Simulation summary

Crystal	Symmetry	Case	Method	Remark	Result	observed
Ti3GaC2	P63/mmc	-	PBEsol+DMFT at 600 K with a fixed double counting, paramagnetic	-	calculated paramagnetic-phase band gap from dynamical mean-field theory 0.0 eV; DMFT mass enhancement 1.11; γ per formula unit (DMFT) 4.9 mJ/(mol K²); instantaneous on-site magnetic moment m_inst (DMFT) 1.532 μB; long-time μ_loc (DMFT) 0.06 μB	-
Na2Pb3PuSe6	C2/m	-	r²SCAN+rVV10	-	⟨q_Bader⟩(Na) 0.85 e; ⟨q_Bader⟩(Pb) 0.97 e; ⟨q_Bader⟩(Pu) 1.80 e; ⟨q_Bader⟩(Se) -1.07 e	-
Zr2ZnN	Cmcm	-	r2SCAN	-	absorptive part of the interband relative permittivity at 3 eV 11; absorptive part of the interband relative permittivity at 5 eV 8.1	-
Pd₅Ga	Cmmm	-	r2SCAN	-	reflectivity at 450 nm 57 %; reflectivity at 550 nm 63 %; reflectivity at 633 nm 68 %; reflectivity at 650 nm 68 %	-
IrSbTe	P2₁3	-	strained cells' stresses (r²SCAN)	-	longitudinal modulus used as AMSET input 252 GPa	-
hafnium ditelluride	P-3m1	-	PET-OMAD-S (machine-learned potential)	without LO-TO splitting	highest phonon wavenumber at q = 0 (without LO–TO splitting) 184 cm^-1	-
MgLa₃Y₂	P4/mmm	-	MACE-MPA-0 (machine-learned potential)	without LO-TO splitting	highest phonon wavenumber at q = 0 (without LO–TO splitting) 185 cm^-1	-
chalcopyrite AgAlS2	I-42d	-	r2SCAN	-	min. optical phonon freq. at Γ (imag. as negative) 36.30 cm^-1	-
LiCuAl2S4	I-4	-	MS0	-	electron band mass 0.43 m0	-
Zr3As2P	Immm	-	r2SCAN	-	density of states at the Fermi energy 0.47 per eV per atom	-
CaCu₂ZnAl	Imm2	-	r2SCAN	-	Cu 3d electron count per atom (filled states) 9.8; occupied Cu 3d band center relative to the Fermi level -3.21 eV; Zn 3d electron count per atom (filled states) 10; occupied Zn 3d band center relative to the Fermi level -7.55 eV; Al 3p electron count per atom (filled states) 3.0; occupied Al 3p band center relative to the Fermi level -2.84 eV	-
Sr₂Pd₄BiAs₃	P-4m2	-	r2SCAN	-	mean Sr Bader volume 18.8 Å^3; mean Pd Bader volume 21.0 Å^3; mean Bi Bader volume 25.2 Å^3; mean As Bader volume 22.1 Å^3	-
indium(III) telluride	Cm	-	r²SCAN+rVV10	-	mean In Bader volume 21.6 Å^3; mean Te Bader volume 40.8 Å^3	-
P63/mmc Ti(10-11) on Imma Zn2SnO4(101) [spinel (111)]	-	-	r²SCAN+rVV10	-	shortest film–substrate distance 1.86 Å; interface dipole barrier 0.784 eV	-
Ca₃Al₂TiSi₃O₁₃F₂	P-1	-	r2SCAN	-	m_e*[010] 0.78 m0; m_e* (⊥ bc) 7.9 m0	-
YbAgO₂	R-3m	-	r2SCAN	-	mean atomic volume 15.8 Å³/atom	volume 14.95 Å³/atom (diffraction)
ordered Mg₀.₂₅Hg₀.₅Cd₀.₂₅Te	I-42m	-	r²SCAN+rVV10	without LO-TO splitting	highest phonon wavenumber at q = 0 (without LO–TO splitting) 250 cm^-1	-
TiMoCN	P-3m1	tin at the titanium position (SnTi) (next to 6 N), 1 in 8	mBEEF	-	DOS within ~0.4 eV of E_F 0.414 states/eV per atom	-
BaIn₁₁Ga	C2/m	-	r2SCAN	-	resistivity–mean free path product along the worst axis 15.6 ×10⁻¹⁶ Ω m²	-
ordered YbGe₀.₇₅Si₀.₂₅	Pmm2	-	r2SCAN	-	wavelength of the dip in reflectivity 580 nm; R at the reflectance dip 34 %	-
Nb₃TeI₂Br₂Cl₃	Cm	-	r²SCAN+rVV10	-	total magnetic moment per atom 0.00 μB/atom	-
fcc praseodymium	-	-	r2SCAN	-	wavelength of the dip in reflectivity 450 nm; R at the reflectance dip 60 %	-
Zr₃TaTe₈	R-3m	nanosheet, 1 layer	rVV10	-	cleavage energy 0.40 J m⁻²	-
DyCo₆Ge₆	P6/mmm	-	r2SCAN	-	net non-4f magnetic moment 0.00 μB per formula unit	-